triclinic TiICl2 in P-1, #2 by hybrid DFT (HSE06) → maximum absolute site-projected moment within Ti spheres 0.83 μ_B
triclinic ZnVP2O7 in P-1, #2 by hybrid DFT (HSE06) → maximum absolute site-projected moment within V spheres 2.27 μ_B
orthorhombic CdCoPu2O8 in Cmmm, #65 by hybrid DFT (HSE06) → maximum absolute site-projected moment within Co spheres 2.60 μ_B, maximum absolute site-projected moment within Pu spheres 2.02 μ_B, maximum absolute site-projected moment within O spheres 0.13 μ_B
inverse trirutile Cr2TeO6 by hybrid DFT (HSE06) → maximum absolute site-projected moment within Cr spheres 2.43 μ_B [expt.: ordered moment = 2.45 μB (powder, for Cr, 4.2 K, neutron diffraction)]